According to r²SCAN+rVV10, LuBiCl6 [R-3] has a theoretical Eg (direct) of 4.14 eV.
At the PBE0 level, KBr2Cl [P2/m] shows a theoretical Eg (direct) of 3.79 eV and a ρ of 2.57 g/cm3.
According to r²SCAN, Ti3O [R-3] has a volume per atom of 13.6 Å^3/atom. Experiment gives Ti3O (P-31c) a volume of 13.72 Å³/atom (diffraction).
According to SevenNet-l3i5 (machine-learned potential), Cu [Fm-3m] (under biaxial strain of +2.25% in the (001) plane, other dimensions fixed) has a strain energy of 10.94 meV per atom and a mean biaxial stress (tension positive) of 6.168 GPa.
At the GGA-PBE level, Ta4B3C2 [Cmcm] shows a net magnetic moment μ of 0.00 μB/atom.
At the GGA-PBEsol level, MgPb3Se4 [Pm-3m] shows a theoretical band gap of 0.00 eV.
According to r²SCAN+rVV10, BeCN2 [Cm] has a ρ of 2.23 g/cm3, an E_hull (compound itself excluded from the hull) of 26 meV per atom and a cohesive energy of 5.84 eV/atom.
At the DD-r²SCANH with spin-orbit coupling level, Rb2BrCl5 [R-3m] shows a theoretical band gap of 4.85 eV.
According to PET-MAD, anharmonic (SCPH), static frequency at 300 K, on a structure that the potential relaxed and DFT didn't, SrLaO2I [Cmcm] (temperature: 300) has a static frequency of the lowest Γ-point optical phonon at room temperature from SCPH with a machine-learned potential of 44 cm⁻¹.
At the GGA-PBEsol level, the (11-20) surface of AuCd [R-3m] (6.0 Å film) shows a density of states N(E) averaged over approximately EF ± 0.2 eV of 0.378 states/eV per atom.
According to r²SCAN, YCo2Ni3P3 [Cmcm] has a ρ of 6.90 g/cm3, a cohesive energy of 4.98 eV/atom and a DOS(EF) of 0.47 per eV per atom.
At the GGA-PBEsol level, delta-AuSn [P63/mmc] (-1.6% biaxial strain in the (11-20) plane) shows a volume per atom of 22.2 Å^3/atom. In the lab, unstrained AuSn (P63/mmc) shows a volume of 22.35 Å³/atom (diffraction).